{"compound": "intermetallic FeZn₂", "space_group": "I4₁/amd, #141", "method": "PBEsol+DMFT", "γ [mJ/(mol K²)]": 49.56}
{"compound": "As₂GeNi₅", "space_group": "Immm, #71", "system": "(001) surface, 11.2-Å-thick slab", "method": "PBEsol+DMFT", "γ [mJ/(mol K²)]": 10.016}
{"compound": "SrCaRu2O6", "space_group": "P4/mmm", "system": "on the lattice of SrCaSn2O6", "method": "PBEsol+DMFT", "γ [mJ/(mol K²)]": 95.58}
{"compound": "V8FeCoZn2", "space_group": "I4/mmm", "method": "PBEsol+DMFT", "γ [mJ/(mol K²)]": 53.26}
{"compound": "NbAs", "space_group": "I41md", "method": "PBEsol+DMFT", "γ [mJ/(mol K²)]": 0.296, "experiment": "Sommerfeld coefficient = 0.09 mJ/(mol K²) (below 7 K, by thermal relaxation calorimetry, on three single crystals together)"}
{"compound": "A15 IrV₃", "system": "+4.5% shear deformation between [110] and [001]", "method": "PBEsol+DMFT", "γ [mJ/(mol K²)]": 8.600}
{"compound": "CrV2CN2", "space_group": "Fmmm", "system": "-1% biaxial strain in the (001) plane", "method": "PBEsol+DMFT", "γ [mJ/(mol K²)]": 19.386}
{"compound": "intermetallic PtTi", "space_group": "P2₁3, #198", "method": "PBEsol+DMFT", "γ [mJ/(mol K²)]": 6.092}
{"compound": "intermetallic Fe₇Ni₃", "space_group": "C2/m, #12", "system": "-1% strain applied along the [001] axis", "method": "PBEsol+DMFT", "γ [mJ/(mol K²)]": 189.9}
{"compound": "barium copper oxide (Ba₃Cu₂O₅)", "space_group": "Immm, #71", "method": "PBEsol+DMFT", "γ [mJ/(mol K²)]": 5.99}
{"compound": "body-centered cubic Rh", "method": "PBEsol+DMFT", "γ [mJ/(mol K²)]": 10.60, "experiment": "Rh (fcc, Fm-3m): Sommerfeld coefficient = 4.9 mJ/(mol K²)"}
{"compound": "intermetallic Co₂NiIr₂Al₅", "space_group": "P1, #1", "system": "atomic ordering with P1 symmetry", "method": "PBEsol+DMFT", "γ [mJ/(mol K²)]": 13.45}
{"compound": "titanium copper antimonide (TiCu₅Sb)", "space_group": "P4/mmm, #123", "method": "PBEsol+DMFT", "γ [mJ/(mol K²)]": 14.399}
{"compound": "WNi4", "space_group": "R-3m", "system": "on the lattice of WPd4", "method": "PBEsol+DMFT", "γ [mJ/(mol K²)]": 60.00}
{"compound": "intermetallic AgNi₄Sn", "space_group": "F4̄3m, #216", "method": "PBEsol+DMFT", "γ [mJ/(mol K²)]": 27.846}
{"compound": "chromium iridium telluride (CrIrTe)", "space_group": "Cmcm, #63", "method": "PBEsol+DMFT", "γ [mJ/(mol K²)]": 3.435}
{"compound": "intermetallic Ru₂CuAl₃", "space_group": "P4/mmm, #123", "system": "(110) surface, 8.6-Å-thick slab", "method": "PBEsol+DMFT", "γ [mJ/(mol K²)]": 6.630}
{"compound": "A15 Cr₃Pt", "system": "at 10 GPa", "method": "PBEsol+DMFT", "γ [mJ/(mol K²)]": 21.448}
{"compound": "intermetallic Ti₂W", "space_group": "I4/mmm, #139", "method": "PBEsol+DMFT", "γ [mJ/(mol K²)]": 14.619}
{"compound": "tantalum niobium vanadium sulfide (Ta₂NbVS₈)", "space_group": "Pmm2, #25", "method": "PBEsol+DMFT", "γ [mJ/(mol K²)]": 40.03}
{"compound": "intermetallic MgYCo₃Cu", "space_group": "R3m, #160", "method": "PBEsol+DMFT", "γ [mJ/(mol K²)]": 92.94}
{"compound": "intermetallic TaRuRh₂", "space_group": "P4/mmm, #123", "method": "PBEsol+DMFT", "γ [mJ/(mol K²)]": 8.768}
{"compound": "titanium gallium oxide (Ti₆Ga₂O)", "space_group": "Fm3̄m, #225", "system": "(111) surface, 4.6-Å-thick slab", "method": "PBEsol+DMFT", "γ [mJ/(mol K²)]": 53.073}
{"compound": "intermetallic CoAl₅", "space_group": "P3̄m1, #164", "system": "(101̄0) surface, 9.7-Å-thick slab", "method": "PBEsol+DMFT", "γ [mJ/(mol K²)]": 11.610}